Computed values

Co1 Cu1 O8 P2 in P21/m, monoclinic by r2SCAN meta-GGA -> computed minimum direct band gap 0.18 eV
cesium gold oxide (Cs3Au2O4) in C2, monoclinic by HSE06 hybrid DFT -> computed minimum direct band gap 2.96 eV, computed electronic band gap Eg with SOC included 2.87 eV, computed lowest direct bandgap including spin-orbit interaction 2.90 eV
tetragonal Zn3P2 by PBE0 -> computed minimum direct band gap 1.78 eV; vs experiment: band gap 1.5 eV (tetragonal, direct)
platinum oxide (PtO2) in R-3m, rhombohedral by HSE06 hybrid DFT -> computed minimum direct band gap 3.64 eV, computed electronic band gap Eg with SOC included 3.10 eV, computed lowest direct bandgap including spin-orbit interaction 3.58 eV; vs experiment: PtO2 (P-3m1): band gap 1.3 eV (film, optical)
sodium uranium oxide (Na2UO4) in P2/m, monoclinic by HSE06 hybrid DFT -> computed minimum direct band gap 2.60 eV
Br1 Ca1 Cs2 I3 in Immm, orthorhombic by HSE06 hybrid DFT -> computed minimum direct band gap 5.16 eV, computed electronic band gap Eg with SOC included 4.83 eV, computed lowest direct bandgap including spin-orbit interaction 4.83 eV
Cs4CaI6 in R-3c by HSE06 hybrid DFT -> computed minimum direct band gap 4.90 eV
AgMg2InTe4 in I-42m by HSE06 hybrid DFT -> computed minimum direct band gap 2.01 eV, computed electronic band gap Eg with SOC included 1.75 eV